Calculated properties

## AlZnAsS in R3m
Boltzmann equation in r²SCAN results
off-diagonal share of the lattice thermal conductivity at 300 K from r2SCAN Boltzmann transport: 0.57 %
max-to-min anisotropy ratio of the phonon thermal conductivity at 300 K from r²SCAN BTE calculations: 1.00
r2SCAN BTE phonon thermal conductivity κ<sub>ph</sub> in the direction of poorest heat conduction at 300 K: 17.50 W m-1 K-1
mean phonon Γ/ω at 300 K (r2SCAN BTE): 0.99 %
lattice thermal conductivity (κ<sub>xx</sub> + κ<sub>yy</sub> + κ<sub>zz</sub>)/3 at 300 K in r2SCAN: 17.5 W m-1 K-1

## BiS<sub>2</sub> in C2/m
Boltzmann equation in r²SCAN+rVV10 results
off-diagonal share of the lattice thermal conductivity at 300 K from r2SCAN Boltzmann transport: 11.89 %
max-to-min anisotropy ratio of the phonon thermal conductivity at 300 K from r²SCAN BTE calculations: 3.45
r2SCAN BTE phonon thermal conductivity κ<sub>ph</sub> in the direction of poorest heat conduction at 300 K: 0.72 W m-1 K-1
mean phonon Γ/ω at 300 K (r2SCAN BTE): 4.28 %
average lattice thermal conductivity at 300 K from the Boltzmann transport equation with r2SCAN: 1.63 W m-1 K-1

## chalcopyrite MgSiAs<sub>2</sub>
Boltzmann equation in r²SCAN+rVV10 results
off-diagonal share of the lattice thermal conductivity at 300 K from r2SCAN Boltzmann transport: 0.65 %
max-to-min anisotropy ratio of the phonon thermal conductivity at 300 K from r²SCAN BTE calculations: 1.00
r2SCAN BTE phonon thermal conductivity κ<sub>ph</sub> in the direction of poorest heat conduction at 300 K: 19.75 W m-1 K-1
mean phonon Γ/ω at 300 K (r2SCAN BTE): 0.55 %
r²SCAN+rVV10 κ<sub>l</sub>,avg at T = 300 K: 19.76 W m-1 K-1

## LuGdO<sub>3</sub> in Pba2
Boltzmann equation in r²SCAN results
off-diagonal share of the lattice thermal conductivity at 300 K from r2SCAN Boltzmann transport: 8.07 %
mean phonon Γ/ω at 300 K (r2SCAN BTE): 1.48 %

## Li<sub>2</sub>GeO<sub>3</sub> in Cmc2<sub>1</sub>
Boltzmann equation in r²SCAN results
off-diagonal share of the lattice thermal conductivity at 300 K from r2SCAN Boltzmann transport: 2.65 %
max-to-min anisotropy ratio of the phonon thermal conductivity at 300 K from r²SCAN BTE calculations: 1.74
r2SCAN BTE phonon thermal conductivity κ<sub>ph</sub> in the direction of poorest heat conduction at 300 K: 9.86 W m-1 K-1
mean phonon Γ/ω at 300 K (r2SCAN BTE): 1.45 %
lattice thermal conductivity (κ<sub>xx</sub> + κ<sub>yy</sub> + κ<sub>zz</sub>)/3 at 300 K in r2SCAN: 13.04 W m-1 K-1

## TaTiKO<sub>5</sub> in Pnma
Boltzmann equation in r²SCAN results
off-diagonal share of the lattice thermal conductivity at 300 K from r2SCAN Boltzmann transport: 17.63 %
max-to-min anisotropy ratio of the phonon thermal conductivity at 300 K from r²SCAN BTE calculations: 4.90
r2SCAN BTE phonon thermal conductivity κ<sub>ph</sub> in the direction of poorest heat conduction at 300 K: 0.88 W m-1 K-1
mean phonon Γ/ω at 300 K (r2SCAN BTE): 3.39 %
lattice thermal conductivity (κ<sub>xx</sub> + κ<sub>yy</sub> + κ<sub>zz</sub>)/3 at 300 K in r2SCAN: 2.4 W m-1 K-1

## Cu2MgGeTeSe3 in Cm
Boltzmann equation in r²SCAN results
off-diagonal share of the lattice thermal conductivity at 300 K from r2SCAN Boltzmann transport: 2.39 %
max-to-min anisotropy ratio of the phonon thermal conductivity at 300 K from r²SCAN BTE calculations: 1.20
r2SCAN BTE phonon thermal conductivity κ<sub>ph</sub> in the direction of poorest heat conduction at 300 K: 3.97 W m-1 K-1
r2SCAN average phonon linewidth-to-frequency ratio at 300 K: 2.2 %
average lattice thermal conductivity at 300 K from the Boltzmann transport equation with r2SCAN: 4.38 W m-1 K-1

## TeSe<sub>5</sub> in C2
Boltzmann equation in r²SCAN+rVV10 results
off-diagonal share of the lattice thermal conductivity at 300 K from r2SCAN Boltzmann transport: 6.26 %
max-to-min anisotropy ratio of the phonon thermal conductivity at 300 K from r²SCAN BTE calculations: 3.50
r2SCAN BTE phonon thermal conductivity κ<sub>ph</sub> in the direction of poorest heat conduction at 300 K: 0.82 W m-1 K-1
mean phonon Γ/ω at 300 K (r2SCAN BTE): 2.59 %
average lattice thermal conductivity at 300 K from the Boltzmann transport equation with r2SCAN: 1.55 W m-1 K-1

## CaB2C6 in Fmm2
Boltzmann equation in r²SCAN+rVV10 results
off-diagonal share of the lattice thermal conductivity at 300 K from r2SCAN Boltzmann transport: 0.92 %
max-to-min anisotropy ratio of the phonon thermal conductivity at 300 K from r²SCAN BTE calculations: 7.22
r2SCAN BTE phonon thermal conductivity κ<sub>ph</sub> in the direction of poorest heat conduction at 300 K: 11.06 W m-1 K-1
mean phonon Γ/ω at 300 K (r2SCAN BTE): 0.97 %
r²SCAN+rVV10 κ<sub>l</sub>,avg at T = 300 K: 53.3 W m-1 K-1

## LiAlTe2 in I-42d
Boltzmann equation in r²SCAN results
off-diagonal share of the lattice thermal conductivity at 300 K from r2SCAN Boltzmann transport: 1.32 %
max-to-min anisotropy ratio of the phonon thermal conductivity at 300 K from r²SCAN BTE calculations: 1.34
κ<sub>lat</sub> along the lowest-conductivity axis (T = 300 K, r²SCAN): 6.39 W m-1 K-1
mean phonon Γ/ω at 300 K (r2SCAN BTE): 1.13 %
average lattice thermal conductivity at 300 K from the Boltzmann transport equation with r2SCAN: 7.12 W m-1 K-1

## PtBe<sub>2</sub>S<sub>3</sub> in P-4m2
Boltzmann equation in r²SCAN results
off-diagonal share of the lattice thermal conductivity at 300 K from r2SCAN Boltzmann transport: 0.18 %
max-to-min anisotropy ratio of the phonon thermal conductivity at 300 K from r²SCAN BTE calculations: 5.53
r2SCAN BTE phonon thermal conductivity κ<sub>ph</sub> in the direction of poorest heat conduction at 300 K: 11.08 W m-1 K-1
mean phonon Γ/ω at 300 K (r2SCAN BTE): 0.32 %
lattice thermal conductivity (κ<sub>xx</sub> + κ<sub>yy</sub> + κ<sub>zz</sub>)/3 at 300 K in r2SCAN: 44.5 W m-1 K-1

## Be<sub>2</sub>MgSe<sub>3</sub> in Cc
Boltzmann equation in r²SCAN results
off-diagonal share of the lattice thermal conductivity at 300 K from r2SCAN Boltzmann transport: 0.98 %
max-to-min anisotropy ratio of the phonon thermal conductivity at 300 K from r²SCAN BTE calculations: 1.06
κ<sub>lat</sub> along the lowest-conductivity axis (T = 300 K, r²SCAN): 18.9 W m-1 K-1
mean phonon Γ/ω at 300 K (r2SCAN BTE): 0.60 %
average lattice thermal conductivity at 300 K from the Boltzmann transport equation with r2SCAN: 19.37 W m-1 K-1

## dolomite CaMg(CO3)2 in R-3
Boltzmann equation in r²SCAN results
off-diagonal share of the lattice thermal conductivity at 300 K from r2SCAN Boltzmann transport: 5.05 %
max-to-min anisotropy ratio of the phonon thermal conductivity at 300 K from r²SCAN BTE calculations: 1.22
r2SCAN BTE phonon thermal conductivity κ<sub>ph</sub> in the direction of poorest heat conduction at 300 K: 6.25 W m-1 K-1
mean phonon Γ/ω at 300 K (r2SCAN BTE): 1.79 %
lattice thermal conductivity (κ<sub>xx</sub> + κ<sub>yy</sub> + κ<sub>zz</sub>)/3 at 300 K in r2SCAN: 7.17 W m-1 K-1
experimental value: thermal conductivity = 5.1 W/(m K) (polycrystal, 308 K, measured on a machined disk)